Simulation summary

Al2Te3 (aluminium telluride) (R-3m, no. 166) | DFT-HSE06 | DOS near E_F (about ±0.2 eV): 0.143 states/eV per atom
Nb4CuGaC2 (P-6m2, no. 187) | DFT-PBEsol | DOS near E_F (about ±0.2 eV): 0.425 states/eV per atom | polycrystalline shear modulus in the Voigt-Reuss-Hill approximation: 102.6 GPa | Young's modulus (Voigt–Reuss–Hill average): 261.9 GPa | elastic stiffness c11: 338.9 GPa | elastic stiffness c12: 131.0 GPa | elastic stiffness c13: 133.0 GPa
A15 Ta3Au (Pm-3n), +0.5% biaxial strain in the (001) plane | TM | DOS near E_F (about ±0.2 eV): 1.474 states/eV per atom | energy relative to the unstrained structure: 1.167 meV atom⁻¹ | half-trace of the in-plane stress tensor (compression negative): 2.301 GPa
TlSiTe3 (P-31m) | vdW-DF-cx | DOS near E_F (about ±0.2 eV): 0.449 states/eV per atom | polycrystalline shear modulus in the Voigt-Reuss-Hill approximation: 13.04 GPa | Young's modulus (Voigt–Reuss–Hill average): 34.85 GPa | elastic stiffness c11: 57.54 GPa | elastic stiffness c12: 27.27 GPa | elastic stiffness c13: 24.90 GPa
Ba4Se3 (C2/m, no. 12), in the unit cell of Sr4Se3 | optB86b-vdW | DOS near E_F (about ±0.2 eV): 0.623 states/eV per atom
IrCuZnGa, (100) film, about 10 Å thick, with Ag for the outermost Cu | HSEsol (remark: doubtful) | DOS near E_F (about ±0.2 eV): 0.258 states/eV per atom
Fe6BGe2 (P-62m, no. 189) | DFT-HSE06 | DOS near E_F (about ±0.2 eV): 0.316 states/eV per atom | spin polarization near E_F: -14.61 % | largest on-site spin moment: 3.047 μB
gupeiite (triiron silicide) | MVS | DOS near E_F (about ±0.2 eV): 0.749 states/eV per atom | average Fermi velocity: 3.979 10⁵ m/s | spin polarization near E_F: -53.49 % | largest on-site spin moment: 2.718 μB; vs observed: ordered moment 2.2 μB (for Fe, the larger of two, with eight Fe neighbours)